Within DFT (PBEsol), BaSrHfS$_4$ (space group P2$_1$/m) is found to have an electron effective mass of 0.61 electron masses. Within r²SCAN+rVV10, CsRb3Cu2As2 (space group Pm) is found to have an elastic constant (C11) of 34.9 GPa, an elastic constant (C12) of 11.7 GPa, an elastic constant (C13) of 22.3 GPa, an elastic constant (C22) of 30.6 GPa, an elastic constant (C23) of 18.3 GPa and an elastic constant (C33) of 27.7 GPa. Within r2SCAN meta-GGA, Na15Sn4 (space group I-43d) is found to have a field gradient Vzz (Sn) of 0.90 ×10²¹ V/m² and a field gradient's asymmetry (Sn) of 0.00. Ti4AlC3 (space group P63/mmc) was studied in r2SCAN meta-GGA, where its mean interband ε2 from 800 to 2500 nm equals 26. A neutral Se vacancy (V$_\text{Se}$) in CaLaAsSe (space group R3m) (cell size N$_{atoms}$ = 28) was studied in DSH (remark: doubtful: the moment doesn't fit the electron count, so bands are partly filled on this k-mesh), where its computed widest gap near the Fermi level equals 0.607 eV, its computed gap between filled and empty levels equals 0.000 eV, its net spin moment of the cell equals 1.25 μB and its largest spin moment on one atom equals 0.037 μB. Within DFT-LDA, Ta$_3$WO$_6$ (space group R3) (remark: doubtful: it includes the strain energy of another functional's geometry) is found to have a formation energy of -2.32 eV per atom. Within HSE06 hybrid DFT, Ba$_3$P$_2$Se$_8$ (space group P2$_1$/c) is found to have a computed least direct gap of 2.04 eV. Within r²SCAN+SOC, Y$_2$TeSe$_2$ (space group Immm) is found to have a valence spin splitting of 0.00 meV, a valence spin splitting coefficient α of 0.00 eV Å, a conduction spin splitting of 0.00 meV and a conduction spin splitting coefficient α of 0.00 eV Å. Within HSE06+SOC, holes in the valence band of CaPdF$_6$ (space group R$\bar{3}$) (remark: The holes are so heavy that they may hop rather than move in bands, which the calculation assumes) is found to have a Seebeck coefficient at 600 K (doping 1e+18 per cm³) of 869 μV/K, a Seebeck coefficient at 600 K (doping 1e+19 per cm³) of 670 μV/K, a Seebeck coefficient at 600 K (doping 1e+20 per cm³) of 472 μV/K and a Seebeck coefficient at 600 K (doping 1e+21 per cm³) of 272 μV/K. Y16BC7S8 (space group P-1) was studied in HSE06 hybrid DFT (remark: the magnetic order is undecided), where its magnetic moment equals 0.00 μB per atom. Within a dielectric-dependent hybrid+SOC, the junction between β-(Al$_{0.125}$Ga$_{0.875}$)$_2$O$_3$ and β-(Al$_{0.75}$Ga$_{0.25}$)$_2$O$_3$, coherently strained to ($\bar{2}$01)-oriented β-Al$_{0.5}$Ga$_{1.5}$O$_3$ is found to have an electron barrier from the first layer into the second of 1.06 eV, a computed first layer's gap of 5.36 eV and a computed second layer's gap of 6.79 eV. Within Boltzmann equation in r²SCAN+rVV10, SbAsTe$_3$ (space group R3m) (temperature: 300) is found to have a mean width of the phonons, as a share of their frequency, at 300 K by the Boltzmann equation in r2SCAN of 13.90 %. Cs7NaPb8 (space group Pa-3) was studied in r²SCAN+rVV10, where its volume equals 48.4 Å³ per atom. Ca$_2$Pd$_4$AlSi$_3$ (space group P$\bar{4}$m2) was studied in r2SCAN meta-GGA, where its states at the Fermi level per eV per atom of its element (Ca 3d) equals 0.45, its states at the Fermi level per eV per atom of its element (Pd 4d) equals 0.27, its states at the Fermi level per eV per atom of its element (Al 3p) equals 0.51 and its states at the Fermi level per eV per atom of its element (Si 3p) equals 0.57. Within HSE06 hybrid DFT, hexagonal potassium vanadium iodide KVI₃ (space group P6₃/mmc, No. 194) (remark: not the ground state) is found to have a lowest optical phonon at the zone centre (negative if imaginary) of -28.37 cm⁻¹. Within r2SCAN meta-GGA, NbPd4 (space group I4/m) is found to have a plasma energy of 3.8 eV, a root mean square Fermi speed of 0.37 ×10⁶ m/s, a states of both spins at Fermi level of 0.62 per eV per atom, an electron phonon coupling lambda of 0.29, a transport electron phonon coupling of 0.29 and a phonon energy below which half of the transport coupling lies of 17 meV. I-42d CuAlSe2(101) on I-42d ZnSiAs2(101), fit 2 was studied in r²SCAN+rVV10, where its work of separation equals 0.79 J/m², its shortest distance across equals 2.40 Å and its interface dipole equals -0.18 eV. Mg$_4$In$_5$Bi (space group Pmmm) was studied in r2SCAN meta-GGA, where its electrons per atom (filled shells, Bi 6p) equals 3.0 and its band centre from the Fermi level (filled shells, Bi 6p) equals -3.24 eV. Within r2SCAN meta-GGA, ScAl$_3$C$_3$ (space group P6$_3$/mmc) is found to have a volume of 11.6 Å³ per atom. Experimentally, it has a volume of 11.68 Å³/atom (diffraction). Within r2SCAN meta-GGA, Ti$_6$SiTe$_2$ (space group P$\bar{6}$2m) is found to have a plasma frequency of 1.44 eV, a rms Fermi velocity of 1.48 ×10⁵ m/s, a resistivity times mean free path of 39.6 ×10⁻¹⁶ Ω m², a lowest plasma frequency of 1.25 eV, a highest plasma frequency of 1.77 eV and a resistivity times mean free path along best axis of 28.0 ×10⁻¹⁶ Ω m². Within r²SCAN with HSE06 band edges, an O vacancy (V$_\text{O}$) in MgCdO$_2$ (space group Cm) (site 2a: 0.31 0 0.46) (remark: further charges may be stable) is found to have a transition level above valence band (+2/0) of 1.25 eV and a transition level below conduction band (+2/0) of 1.17 eV. Within PBEsol+SOC, MgCeCu$_2$ (space group P6$_3$/mmc) (remark: doubtful: the average over energy may be far from the value at the Fermi level itself, and can even change the other way) is found to have a density of states within about 0.2 eV of the Fermi level of 2.021 states/eV per atom. Sr$_2$Cu$_2$Zn$_3$ (space group C2/m) was studied in r2SCAN meta-GGA, where its interband ε2 (3 eV) equals 7.4 and its interband ε2 (5 eV) equals 3.8. Within r2SCAN meta-GGA, the (101) surface of La2Ti3VO10 (space group I-4m2) (ending in O over La, O and VO) is found to have a work function of 2.69 eV. Pbam Bi$_2$Al$_4$O$_9$(001) with an Im$\bar{3}$m K(110) overlayer was studied in r²SCAN+rVV10 (remark: this method failed a lab check: work of separation), where its work of separation equals 1.13 J/m². Within r2SCAN meta-GGA, Cr2MnAl (space group P4mm) is found to have an electrons per atom (filled shells, Cr 3d) of 5.1, a band centre from the Fermi level (filled shells, Cr 3d) of -2.68 eV, an electrons per atom (filled shells, Mn 3d) of 5.7, a band centre from the Fermi level (filled shells, Mn 3d) of -3.15 eV, an electrons per atom (filled shells, Al 3p) of 2.5 and a band centre from the Fermi level (filled shells, Al 3p) of -3.82 eV. Within a hybrid's calculation of manganese's light (HSE06 ΔSCF on r²SCAN+U's structure, scaled to measurement), clinopyroxene CaMgSi$_2$O$_6$ (ion: Mn2+, site: Ca) is found to have an energy of Mn²⁺'s emission of 2.16 eV. Within r²SCAN with HSE06 band edges, Be vacancy in BeZnSn2As4 (space group I-4) is found to have a unpaired electrons (charge +1) of 1, a unpaired electrons (charge 0) of 0.00 and a unpaired electrons (charge -2) of 0.00. Hg$_3$CrSe$_2$F$_6$ (space group P$\bar{3}$m1) was studied in r²SCAN+U+rVV10, where its computed least direct gap equals 1.04 eV and its computed band gap with spin-orbit coupling equals 0.98 eV. Within r²SCAN+rVV10 shifted to the HSE06 gap, C$_{16}$H$_{10}$O$_{10}$Zn$_2$ (space group P$\bar{1}$) is found to have an onset of direct absorption at 1 per μm of 3.52 eV, a computed onset above band gap of 0.00 eV, an onset of direct absorption at 10 per μm of 3.52 eV, a direct absorption at 589 nm of 0.00 per μm and an efficiency of an ideal solar cell 0.5 μm thick by direct absorption of 1.2 %. Y$_6$SiSe$_2$S$_3$ (space group C2/m) was studied in r2SCAN meta-GGA, where its field gradient Vzz (Si) equals 0.16 ×10²¹ V/m², its field gradient's asymmetry (Si) equals 0.69, its field gradient Vzz (Se) equals 1.81 ×10²¹ V/m² and its field gradient's asymmetry (Se) equals 0.10. CsNaVCl$_6$ (space group C2) was studied in HSE06 hybrid DFT, where its sizes of the largest moments within atomic spheres (V) equals 0.95 μB.